## monoclinic Cu2Te (space group #14)
r2SCAN+rVV10 results
calculated energy band gap: 0.0 eV
experimental value: Cu2Te (phase not stated): band gap 1.04 eV (300 K, indirect)

## Ca3SiO (space group Pm-3m)
HSE03 results
remark: doubtful: differences from other cells or methods may come from unequal k-meshes, smearings or other settings
calculated energy band gap: 0.4 eV
experimental value: Ca3SiO (Pnma): band gap 0.87 eV (powder, diffuse reflectance)

## ZrTi2H4 (space group Fd-3m)
r²SCAN results
calculated energy band gap: 0.0 eV

## YGe3 (space group Cmcm), (110) surface, 3.9 Å film
HISS results
calculated energy band gap: 0.0 eV

## scheelite-type ScVO4
DD-RSH-CAM results
calculated energy band gap: 5.1 eV
experimental value: ScVO4 (I41/amd): optical gap 3.49 eV (77 K, lowest band of the luminescence excitation spectrum)

## tetragonal Ti5Pd (space group #123), -0.8% [001] uniaxial strain
LAK results
calculated energy band gap: 0.0 eV

## monoclinic Gd3Si2S8Cl (space group #15)
r²SCAN results
calculated energy band gap: 2.5 eV

## half-Heusler TiPtGe, at 5 GPa
HSE12s results
calculated energy band gap: 1.5 eV

## tetragonal Fe2InSi (space group #123), using the Fe2AlSi cell parameters
r2SCAN-L results
calculated energy band gap: 0.0 eV

## orthorhombic VCo3P3 (space group #55), nonmagnetic calculation
r2SCAN+rVV10 results
calculated energy band gap: 0.0 eV